First-principles data

Co4Tm5Ge10 (space group P4/mbm) / r2SCAN meta-GGA / energy above hull 0.0 meV/atom / states at Fermi level 0.44 per eV per atom / unenhanced Sommerfeld coefficient 19.8 mJ/(mol K²) / density 9.20 g/cm³
Cr3Mg2YS8 (space group R-3m) / r2SCAN meta-GGA / vibrational entropy (50 K) 21 J/(mol K) / vibrational entropy (100 K) 85 J/(mol K) / vibrational entropy (200 K) 234 J/(mol K) / vibrational entropy (298 K) 350 J/(mol K) / vibrational entropy (600 K) 580 J/(mol K) / vibrational entropy (1000 K) 753 J/(mol K)
TiNb15 (space group Pm-3m) / r2SCAN meta-GGA / energy above hull 9 meV/atom / cohesive energy 6.31 eV/atom / states at Fermi level 1.43 per eV per atom / unenhanced Sommerfeld coefficient 53.9 mJ/(mol K²) / density 8.32 g/cm³
LiNbO3-type lithium osmate (LiOsO3) (space group R3c) / r2SCAN meta-GGA / isochoric heat capacity (50 K) 9.0 J/(mol K) / isochoric heat capacity (100 K) 31.0 J/(mol K) / isochoric heat capacity (200 K) 70.5 J/(mol K) / isochoric heat capacity (298 K) 92.0 J/(mol K) / isochoric heat capacity (600 K) 114.5 J/(mol K) / isochoric heat capacity (1000 K) 121.0 J/(mol K)
CuAl with 1 of 10 Cu atoms replaced by Au and 2 of 10 Al atoms by In / r2SCAN meta-GGA / volume change on forming from the elements -1.93 % / heat of formation -0.203 eV/atom / energy above competing phases 0.046 eV/atom
VSbSe3 (space group Pnma) / r²SCAN+rVV10 / isochoric heat capacity (50 K) 42.0 J/(mol K) / isochoric heat capacity (100 K) 83.5 J/(mol K) / isochoric heat capacity (200 K) 111.0 J/(mol K) / isochoric heat capacity (298 K) 118.0 J/(mol K) / isochoric heat capacity (600 K) 123.0 J/(mol K) / isochoric heat capacity (1000 K) 124.0 J/(mol K)
Ca2Si (space group Fm-3m) / r2SCAN meta-GGA / isochoric heat capacity (50 K) 17.1 J/(mol K) / isochoric heat capacity (100 K) 45.3 J/(mol K) / isochoric heat capacity (200 K) 65.1 J/(mol K) / isochoric heat capacity (298 K) 70.2 J/(mol K) / isochoric heat capacity (600 K) 73.5 J/(mol K) / isochoric heat capacity (1000 K) 74.4 J/(mol K)
Al11RuMg (space group C2/m) / r2SCAN meta-GGA / energy above hull 80 meV/atom / cohesive energy 3.76 eV/atom / states at Fermi level 0.42 per eV per atom / unenhanced Sommerfeld coefficient 12.7 mJ/(mol K²) / density 3.28 g/cm³
Ag2Sc (space group I4/mmm) / r2SCAN meta-GGA / vibrational entropy (50 K) 15.0 J/(mol K) / vibrational entropy (100 K) 44.1 J/(mol K) / vibrational entropy (200 K) 87.6 J/(mol K) / vibrational entropy (298 K) 115.5 J/(mol K) / vibrational entropy (600 K) 166.8 J/(mol K) / vibrational entropy (1000 K) 204.6 J/(mol K)
RuY2Si (space group P4/mmm) / PBEsol+DMFT / electronic heat capacity coefficient γ 4.592 mJ/(mol K²)
nickel ditelluride (NiTe2) (space group R-3m) / PBEsol+DMFT / electronic heat capacity coefficient γ 5.874 mJ/(mol K²); vs observed: NiTe2 (P-3m1): Sommerfeld coefficient 5.7 mJ/(mol K²) (at low temperatures, from the heat capacity, on a single crystal)
Fe6ScP4 (space group P-6m2) / r2SCAN meta-GGA / energy above hull 27 meV/atom / cohesive energy 4.69 eV/atom / states at Fermi level 0.52 per eV per atom / unenhanced Sommerfeld coefficient 13.3 mJ/(mol K²) / density 6.36 g/cm³
Ru2NbCa (space group P4/mmm) / r2SCAN meta-GGA / energy above hull 56 meV/atom / cohesive energy 5.42 eV/atom / states at Fermi level 0.36 per eV per atom / unenhanced Sommerfeld coefficient 3.40 mJ/(mol K²) / density 7.90 g/cm³
holmium orthoaluminate (HoAlO3) (space group Pnma) / r2SCAN meta-GGA / isochoric heat capacity (50 K) 11.0 J/(mol K) / isochoric heat capacity (100 K) 29.5 J/(mol K) / isochoric heat capacity (200 K) 67.0 J/(mol K) / isochoric heat capacity (298 K) 90.0 J/(mol K) / isochoric heat capacity (600 K) 114.0 J/(mol K) / isochoric heat capacity (1000 K) 120.5 J/(mol K)
SmOsSi3 (space group I4mm) / r2SCAN meta-GGA (remark: 4f levels left out) / energy above hull 21 meV/atom / states at Fermi level 0.35 per eV per atom / unenhanced Sommerfeld coefficient 4.10 mJ/(mol K²) / density 8.03 g/cm³ / formation energy with spin-orbit coupling -0.650 eV/atom
Pt4RuTa (space group F-43m) / PBEsol+DMFT / electronic heat capacity coefficient γ 30.078 mJ/(mol K²)
AuAg6 (space group R-3m) / r2SCAN meta-GGA / energy above hull 34 meV/atom / cohesive energy 2.95 eV/atom / states at Fermi level 0.26 per eV per atom / unenhanced Sommerfeld coefficient 4.20 mJ/(mol K²) / density 11.49 g/cm³ / formation energy with spin-orbit coupling 0.000 eV/atom
Pd2CoGe7Sb (space group P1) / PBEsol+DMFT / electronic heat capacity coefficient γ 9.83 mJ/(mol K²)
GaFeSr2O5 (space group Cmc21) / r²SCAN+U / isochoric heat capacity (50 K) 32.4 J/(mol K) / isochoric heat capacity (100 K) 84.6 J/(mol K) / isochoric heat capacity (200 K) 151.2 J/(mol K) / isochoric heat capacity (298 K) 182.7 J/(mol K) / isochoric heat capacity (600 K) 212.4 J/(mol K) / isochoric heat capacity (1000 K) 219.6 J/(mol K)
Pt2RhCo4Ni (space group P4/mmm) / PBEsol+DMFT / electronic heat capacity coefficient γ 115.20 mJ/(mol K²)
BaCrNiAs2 (space group I-4m2), at 12 GPa / PBEsol+DMFT / electronic heat capacity coefficient γ 24.395 mJ/(mol K²)
Pt4NiMo (space group P2/c) / r2SCAN meta-GGA / energy above hull 85 meV/atom / cohesive energy 5.67 eV/atom / states at Fermi level 0.66 per eV per atom / unenhanced Sommerfeld coefficient 9.30 mJ/(mol K²) / density 17.63 g/cm³ / formation energy with spin-orbit coupling -0.159 eV/atom
PdBa2O4 (space group I4/mmm) / r2SCAN meta-GGA / energy above hull 46 meV/atom / cohesive energy 4.77 eV/atom / states at Fermi level 0.53 per eV per atom / unenhanced Sommerfeld coefficient 8.68 mJ/(mol K²) / density 6.78 g/cm³
AlSi2Te6 (space group C2/c) / r²SCAN+rVV10 / energy above hull 110 meV/atom / cohesive energy 3.25 eV/atom / states at Fermi level 0.29 per eV per atom / unenhanced Sommerfeld coefficient 6.12 mJ/(mol K²) / density 4.77 g/cm³ / formation energy with spin-orbit coupling -0.096 eV/atom